DFT results

Task: estimate the PET-OMat-S (machine-learned potential) result for tetragonal Ti-Rh-Ag-Al compound TiRhAg2Al8 [#89] (remark: without LO-TO splitting).
Answer: highest Γ-point phonon frequency 323 cm⁻¹

Q: What does HSE06+D3(BJ) give for monoclinic C5H4N2O2 [#11] (external pressure of 2 GPa) (remark: without LO-TO splitting)?
A: The highest Γ-point phonon frequency is 3312 cm⁻¹.

In experiments on Bi2GeTe4 (R-3m), the highest zone-centre phonon is 159.8 cm⁻¹ (single crystal, 4 K, Raman scattering).
Task: estimate the optB88-vdW result for tetragonal Bi2GeTe4 [#119] (remark: without LO-TO splitting).
Answer: highest Γ-point phonon frequency 99 cm⁻¹

Task: estimate the r2SCAN meta-GGA result for 4H-Ag [P63/mmc] (remark: without LO-TO splitting).
Answer: highest Γ-point phonon frequency 164 cm⁻¹

Q: What does r²SCAN+U give for CoSnF6 [R-3] (remark: without LO-TO splitting)?
A: The highest Γ-point phonon frequency is 610 cm⁻¹.

Q: What does DFT (PBEsol) give for tetragonal Rh-Cu-Al compound RhCu2Al4 [#139] (remark: without LO-TO splitting)?
A: The highest Γ-point phonon frequency is 368 cm⁻¹.

Task: estimate the r2SCAN meta-GGA result for tetragonal Ti-V-In compound Ti3VIn2 [#123] (external pressure of 10 GPa) (remark: without LO-TO splitting).
Answer: highest Γ-point phonon frequency 306 cm⁻¹

Task: estimate the DFT (PBEsol) result for Ag3Pt [I4/mmm] (remark: without LO-TO splitting).
Answer: highest Γ-point phonon frequency 190 cm⁻¹